Simulation summary

Crystal, Symmetry, Case, lab value, Theory, Remark, Result
CuBSeS, Cc, Tb dopant on a Cu site, -, r²SCAN with HSE06 band edges, further charges may be stable; 4f levels left out, transition level above valence band (+2/+1) 1.46 eV; transition level below conduction band (+2/+1) 0.91 eV; transition level above valence band (+1/0) 1.52 eV; transition level below conduction band (+1/0) 0.85 eV
Nb2SiTe4, P21/c, "(001) surface, ending in 2 Te over Nb2Si, from the bulk band edges", -, r²SCAN+rVV10, -, surface electron affinity 4.30 eV
rhombohedral NaRhO2 (10-14) covered by cubic Al (100), -, -, -, r²SCAN+rVV10, this method failed a lab check: work of separation, work of separation 2.19 J/m²
orthorhombic ZnBeSe2, Pna21, "(100) facet, terminated by ZnBeSe2 over ZnBeSe2, from the bulk band edges", -, HSE06, -, surface ionization energy 6.36 eV
tetragonal Cd2TeSe, P-4m2, "(100) facet, terminated by a half-occupied layer of CdTe over CdSe, from the bulk band edges", -, r²SCAN+rVV10, -, surface electron affinity 4.87 eV
trigonal Co2Al2Si, P-3m1, uniaxial strain ε = -2% along [0001], -, HSE06, -, lowest optical phonon at the zone centre (negative if imaginary) 247.6 cm⁻¹
tetragonal CrPd2Pt, I-4m2, -, -, r²SCAN, -, resistivity times mean free path along worst axis 16.5 ×10⁻¹⁶ Ω m²
CuPt-ordered In2AsP, R3m, "Mg on the In site (Mg_In), 3a position (0, 0, 0.5), optimal growth conditions for forming this defect", -, r²SCAN+rVV10 with HSE06 band edges, -, formation energy with Fermi level at valence band top (charge 0) 0.92 eV; formation energy with Fermi level at valence band top (charge -1) 0.94 eV
tetragonal BaMg2Ge2, I4/mmm, -, "a = 4.67, c = 11.33 Å (diffraction)", PBEsol, -, lattice constant a 4.623 Å; lattice constant c 11.32 Å; density 4.548 g/cm³; mean distance to the nearest neighbour 2.851 Å
tetragonal MgBeSn2As4, I-4, missing Mg atom (V_Mg), -, r²SCAN+rVV10 with HSE06 band edges, -, transition level above valence band (+2/+1) 0.07 eV; transition level below conduction band (+2/+1) 1.20 eV; transition level above valence band (+1/0) 0.25 eV; transition level below conduction band (+1/0) 1.01 eV; transition level above valence band (0/-2) 0.63 eV; transition level below conduction band (0/-2) 0.64 eV
Ba2Zn2P2O, C2/m, at 300 K, -, r²SCAN, -, frequency below which heat is carried (50%) 42 cm-1; frequency below which heat is carried (90%) 115 cm-1
monoclinic Li4Sr3Si2N6, C2/m, p-type carriers, -, r²SCAN + SOC, -, Seebeck coefficient at 600 K (doping 1e+18 per cm³) 660 μV/K; Seebeck coefficient at 600 K (doping 1e+19 per cm³) 462 μV/K; Seebeck coefficient at 600 K (doping 1e+20 per cm³) 266 μV/K; Seebeck coefficient at 600 K (doping 1e+21 per cm³) 94 μV/K
YAgMgTe3, R3m, "temperature: 600, bands: hse06, carriers: electrons, doping: 19", -, strained cells' stresses (r²SCAN), -, "longitudinal modulus, as AMSET was given it 61 GPa"
trigonal InAl3Sb2P2, P3m1, uniaxial strain ε = +1% along [1-100], -, PBEsol, without LO-TO splitting, highest zone-center phonon 420 cm⁻¹
monoclinic Al2O3 (100) covered by orthorhombic CsPbBr3 (010), -, -, -, r²SCAN+rVV10, -, work of separation 0.42 J/m²; shortest distance across 2.78 Å; interface dipole 0.71 eV
calcite-type aluminium orthoborate, R-3c, -, -, HSE06, -, calculated band gap 7.94 eV
monoclinic Y2Ti4O11, C2/c, -, -, r²SCAN, -, shear modulus 65.6 GPa; Young's modulus 171 GPa; Poisson ratio 0.31; density 4.57 g/cm³; hydrostatic bulk modulus 137 GPa; universal anisotropy index 0.73
corundum-type vanadium trioxide, R-3c, "biaxial ε_∥ = +0.5%, (11-20) plane", -, PBEsol+DMFT, -, largest lasting moment of a d shell in the paramagnet 1.622 μB; largest instantaneous moment of a d shell 2.061 μB; mass enhancement of the quasiparticles 4.862
Ga3InS6, R3, -, -, PBEsol, -, electron effective mass 0.07 electron masses
Tl2BiScS4, P2/m, -, -, r²SCAN+rVV10, -, electron density of states mass 0.31 m_e; effective density of conduction states at 300 K 4.3e+18 per cm³; distance to the next conduction band 0.23 eV; hole mass 0.49 m_e; hole density of states mass 0.52 m_e; effective density of valence states at 300 K 9.5e+18 per cm³
BeSe, P63/mmc, -, -, HSE06 with spin-orbit coupling, -, inversion energy by HSE06 (negative if inverted) 3.27 eV; band gap by HSE06 with spin-orbit coupling 1.03 eV; topological band gap by HSE06 0.00 eV
tetragonal WCr, P4/nmm, "(001) facet, slab thickness = 6.0 Å", -, HSE06, doubtful: it includes the strain energy of another functional's geometry, surface energy 4.16 J/m²
tetragonal AgAlSiSe4, I-4, uniaxial strain ε = +1% along [001], -, r²SCAN, -, "energy relative to the unstrained cell 0.198 meV/atom; uniaxial stress, positive in tension 0.265 GPa"
delta-GaSe, P63mc, "P on Se's site, site 2b at 1/3 2/3 0.61", -, r²SCAN+rVV10 with HSE06 band edges, -, transition level above valence band (0/-1) 0.09 eV; transition level below conduction band (0/-1) 1.77 eV
amorphous Ta2O5, -, "holes trapped by the film itself, mean across sites", -, HSE06, this method missed its lab check; a learned potential made the glass, vertical level above valence band (charge +1 to 0) 2.81 eV; vertical level below conduction band (charge +1 to 0) 2.08 eV
rhombohedral In2Al3AsBi4, R3m, constrained to the In2Al3AsSb4 lattice, -, r²SCAN, without LO-TO splitting, highest zone-center phonon 325 cm⁻¹
tetragonal CaCu4Al2, I4/mmm, -, -, r²SCAN, -, field gradient Vzz (Ca) -0.52 ×10²¹ V/m²; field gradient's asymmetry (Ca) 0.00; quadrupole coupling size (Ca) 0.513 MHz; highest NQR line (Ca) 0.110 MHz; field gradient Vzz (Cu) 2.05 ×10²¹ V/m²; field gradient's asymmetry (Cu) 0.17
tetragonal NaMgAs (001) covered by hexagonal Ru (10-10), -, -, -, r²SCAN+rVV10, this method failed a lab check: work of separation, work of separation 1.52 J/m²
tetragonal K2HgO2 (101)/cubic Gd2O3 (110) heterostructure, -, -, -, r²SCAN+rVV10 with HSE06 band edges, 4f levels left out, valence offset (film less substrate) -0.47 eV; conduction offset (film less substrate) -2.58 eV
Ag2Cu2F7, Fd-3m, -, -, r²SCAN, -, log moment slope with log volume 0.01; hydrostatic bulk modulus 98.4 GPa
amorphous La2O3, -, "Sb on the La site (Sb_La), mean across sites", -, HSE06, this method failed its lab check; a learned potential made the glass, transition level above valence band (+2/0) 2.39 eV; transition level below conduction band (+2/0) 2.37 eV
monoclinic CuZn(SO4)2, C2/m, -, -, r²SCAN, -, magnetic moment 0.00 μB per atom